Simulation summary

r2SCAN meta-GGA predicts that anti-CdI2-type Ti2O (-3% strain applied along the [1-100] axis) has a calculated band gap of 0.0 eV.

HSE06 hybrid DFT predicts that GaSCl [No. 31] has a calculated band gap of 4.4 eV.

HSE06 hybrid DFT predicts that Ba4FeNbO8 [P21/c] has a calculated band gap of 4.0 eV.

HSE06 hybrid DFT gives a chemically disordered alloy of PdS0.5Se1.5 [No. 61] a calculated band gap of 0.7 eV.

Measurements on PdS2 (Pbca) find a band gap of 0.7 eV. HSE06 hybrid DFT gives orthorhombic PdS2 [No. 61] a calculated band gap of 0.9 eV.

HSE06 hybrid DFT predicts that ordered Ba0.75Ca0.25O [No. 38] has a calculated band gap of 3.8 eV.

In the lab, CdSnAs2 (I-42d) shows a band gap of 0.26 eV. r2SCAN+rVV10 gives chalcopyrite CdSnAs2 a calculated band gap of 0.0 eV.

OFR2 predicts that Ba2Mg3In [No. 166] (using the Ba2Mg3Al cell parameters) has a calculated band gap of 0.0 eV.

an optimally tuned hybrid with spin-orbit coupling gives Li2CdGeO4 [Pmn21] a calculated band gap of 5.4 eV.

Measurements on unstrained ZnSe0.5Te0.5 (alloy, F-43m) find a band gap of 2.12 eV. r2SCAN meta-GGA gives ordered ZnSe0.5Te0.5 [No. 160] (+2% isotropic strain within the (0001) plane) a calculated band gap of 1.0 eV.

DFT (PBEsol) gives MgCu4P2 [No. 136] a calculated band gap of 0.0 eV.

HSE03+SOC gives Ba2Ni2SnSbGe4 [Amm2] (on the lattice of Ba2Pt2SnSbGe4) a calculated band gap of 0.0 eV.

r2SCAN+U+rVV10 gives Fe2CrI8 [No. 8] a calculated band gap of 0.8 eV.

r2SCAN meta-GGA gives La3CuGa [No. 11] a calculated band gap of 0.0 eV.

DD-RSH-CAM gives Al2TeSe4 [No. 87] (-1% strain applied along the [110] axis) a calculated band gap of 2.3 eV.

HSE06 hybrid DFT predicts that Cu3NS4 [No. 121] (remark: doubtful) has a calculated band gap of 1.0 eV.